Computed values

compound & symmetry & case & method & remark & result & experiment \\
\hline
ErAgPb & P-62m & - & HSE & - & S (undoped, 300 K) -11 uV/K; S (undoped, 600 K) -12 uV/K; S (undoped, 900 K) -4 uV/K & - \\
C$_{12}$H$_{12}$CdCl$_{2}$N$_{2}$ & C2/c & - & r2SCAN+rVV10 & - & effective mass of electrons along the crystallographic c axis 2.9 m_0 & - \\
PtTe & R-3m & point defect $\mathrm{Nb_{Pt}}$, 1 out of 14 & r2SCAN+rVV10 & - & ΔE$_{sub}$ 0.22 eV & - \\
Y15CuTi15MoO56 & C2 & - & HSE & - & computed E$_{g}$ (with SOC) 1.72 eV & - \\
ScGa(BO3)2 & R-3 & - & r²SCAN & - & elastic modulus c$_{15}$ -19.9 GPa & - \\
double perovskite LiPr$_{2}$OsO$_{6}$ & - & - & r²SCAN & 4f levels left out & computed min. direct gap 1.20 eV; computed E$_{g}$ (with SOC) 1.08 eV & - \\
BaSi2 & P4332 & +1.5% uniaxial strain along [001], other dimensions held & GGA-PBEsol & without LO-TO splitting & ω$_{max}$(Γ) 360 1/cm & BaSi2 (orthorhombic, Pnma): highest zone-centre phonon 486 cm⁻¹ (film, Raman microscopy) \\
AgBi$_{3}$ & Imm2 & - & r2SCAN+rVV10 & - & Ag 4d partial density of states at the Fermi level per eV per Ag atom 0.054; Bi 6s partial density of states at the Fermi level per eV per Bi atom 0.031; Bi 6p partial density of states at the Fermi level per eV per Bi atom 0.48 & - \\
Ge (germanium) & - & $\mathrm{Li_{i}}$-$\mathrm{V_{Ge}}$ pair & HSE & the atom fills the vacancy & association energy for ($\mathrm{V_{Ge}}$–$\mathrm{Li_{i}}$)$^{0}$ from $\mathrm{V_{Ge}}^{1-}$ + $\mathrm{Li_{i}}^{1+}$ (positive means attraction) 0.72 eV; association energy for ($\mathrm{V_{Ge}}$–$\mathrm{Li_{i}}$)$^{1-}$ from $\mathrm{V_{Ge}}^{2-}$ + $\mathrm{Li_{i}}^{1+}$ (positive means attraction) 0.98 eV; association energy for ($\mathrm{V_{Ge}}$–$\mathrm{Li_{i}}$)$^{2-}$ from $\mathrm{V_{Ge}}^{3-}$ + $\mathrm{Li_{i}}^{1+}$ (positive means attraction) 1.26 eV; association energy for ($\mathrm{V_{Ge}}$–$\mathrm{Li_{i}}$)$^{3-}$ from $\mathrm{V_{Ge}}^{4-}$ + $\mathrm{Li_{i}}^{1+}$ (positive means attraction) 1.51 eV & - \\
Ce$_{5}$Fe$_{2}$B$_{6}$ & R-3m & - & r²SCAN & - & D$_{calc}$ 7.20 g cm⁻³ & - \\
Ca$_{4}$Ti$_{4}$O$_{11}$ & P1 & - & r2SCAN+rVV10 & the magnetic order is undecided & maximum local moment m$_{max}$ 0.30 Bohr magnetons; μ$_{0M}$ 0.10 T; absolute spin polarisation at the Fermi level 67 %; E(lowest non-FM order) − E(FM) 4 meV per magnetic atom & - \\
Rb$_{3}$AmP$_{2}$S$_{8}$ & P2$_{1}$ & - & r2SCAN+rVV10 & - & Am atomic magnetic moment μ(Am) 5.90 Bohr magnetons & - \\
ordered W$_{0.375}$Mo$_{0.625}$ & Cmmm & - & r²SCAN & - & mean interband ε″ (800–2500 nm) 28 & - \\
Ag2PO3F & C2/c & - & r²SCAN & - & elastic modulus c$_{46}$ -4.4 GPa & - \\
ScVAu$_{4}$ & P4/mmm & - & r²SCAN & - & elastic modulus c$_{11}$ 163 GPa; elastic modulus c$_{12}$ 133 GPa; elastic modulus c$_{13}$ 102 GPa; elastic modulus c$_{33}$ 251 GPa; elastic modulus c$_{44}$ 67.7 GPa; elastic modulus c$_{66}$ 101 GPa & - \\
Ag$_{3}$TeSe$_{4}$ & Cmmm & uniaxial strain ∥ [001]: -0.5% & r²SCAN & - & unit-cell parameter a 7.954 Å; cell parameter along the b axis 7.890 Å; lattice constant c 5.613 Å; D$_{calc}$ 7.233 g cm⁻³; mean nearest-neighbour (NN) spacing 2.800 Å; minimum first-shell coordination distance d$_{min}$ of Te 2.801 Å & - \\
RbOH·H$_{2}$O & Cmc2$_{1}$ & point defect $\mathrm{F_{O}}$, 4a site at (0, 0.16, 0.49) & r2SCAN with HSE06 band edges & - & (1+/1−) transition level above the valence band 3.99 eV; (1+/1−) transition level below the conduction band 2.15 eV & - \\
La$_{2}$MgNiO$_{6}$ & R-3 & point defect $\mathrm{Ca_{La}}$, optimal growth conditions for forming the defect & r2SCAN with HSE06 band edges & - & defect formation energy at the valence band maximum (q = -1) 2.46 eV & - \\
Ca$_{2}$Au$_{4}$Ga$_{3}$Sn & P-4m2 & point defect $\mathrm{V_{Au}}^{0}$ (site 2 of 3), 30-atom supercell & EV93 & - & average DOS within approximately ±0.4 eV of the Fermi level 0.422 states/eV per atom & - \\
Ca$_{2}$RhPt$_{3}$As$_{4}$ & P-4m2 & - & r²SCAN & - & 400–700 nm absorption cross section per volume of a sphere in water in the small-particle limit 23 μm²/μm³; 700–1350 nm absorption cross section per volume of a sphere in water in the small-particle limit 5.7 μm²/μm³ & - \\
Mg$_{3}$STe$_{2}$ & Imm2 & - & BEEF-vdW & without LO-TO splitting & ω$_{max}$(Γ) 317 1/cm & - \\
CaZnCoF$_{6}$ & P-31c & - & r2SCAN+U & - & F$_{vib}$(50 K) 47 meV/atom; F$_{vib}$(100 K) 45 meV/atom; F$_{vib}$(200 K) 33 meV/atom; F$_{vib}$(298 K) 12 meV/atom; F$_{vib}$(600 K) -93 meV/atom; F$_{vib}$(1000 K) -290 meV/atom & - \\
Ca$_{3}$B$_{6}$O$_{11}$(OH)$_{2}$ & P-1 & - & r²SCAN & - & formation energy relative to the convex hull 0.0 meV/atom; cohesive energy per atom 6.24 eV per atom; D$_{calc}$ 2.89 g cm⁻³ & - \\
Ca$_{2}$MgAu$_{3}$Ga$_{4}$ & P-4m2 & - & r²SCAN & - & shear modulus of elasticity 21.2 GPa; elastic modulus (E) 58.1 GPa; Poisson's ratio (μ) 0.37; D$_{calc}$ 7.94 g cm⁻³; bulk modulus (K) 73.4 GPa; universal anisotropy index (5G_V/G$_{R}$ + K$_{V}$/K$_{R}$ − 6) 1.5 & - \\